Simulation summary

At the r2SCAN level, SrRh2Si2 [I4/mmm, no. 139] shows a volume of 18.0 Å3/atom.
According to r2SCAN, Na15Pb4 [I-43d, no. 220] has a volume of 30.3 Å3/atom. As measured, it has a volume of 30.89 Å³/atom (diffraction).
According to HSE06, K2HgO2 [I4/mmm, no. 139] has a volume of 21.8 Å3/atom. In experiments on it, the volume is 21.42 Å³/atom (diffraction).
According to r²SCAN+rVV10, AlSeCl7 [R3m, no. 160] has a volume of 30.0 Å3/atom. In the lab, AlSeCl7 (P1) shows a volume of 28.02 Å³/atom (diffraction).
According to r²SCANh, Ra2AcSbO6 [I4/m, no. 87] has a volume of 17.2 Å3/atom.
According to r2SCAN, Zr3Ti2Sb3As [P6_3/mcm, no. 193] has a volume of 20.1 Å3/atom.
According to PBE+D3, c-boron nitride (ε_biax = -1.5% in the (001) plane) has a volume of 5.8 Å3/atom. When unstrained BN (F-43m) is measured, the volume is 5.91 Å³/atom (diffraction).
According to PBE, LiAg3Cl4 [Pm-3m, no. 221] has a volume of 21.4 Å3/atom.
According to r²SCAN+rVV10, AuTlAs [P2_1/c, no. 14] has a volume of 24.1 Å3/atom.
According to r²SCAN+U, Cr2(HF2)F5 [Aem2, no. 39] has a volume of 11.8 Å3/atom.
At the PET-OMAD-S (machine-learned potential) level, Ba3SrO4 [Pm-3m, no. 221] shows a volume of 20.0 Å3/atom.
According to PBE, A15 Nb3Ga has a volume of 17.4 Å3/atom. In experiments on it, the volume is 17.21 Å³/atom (diffraction).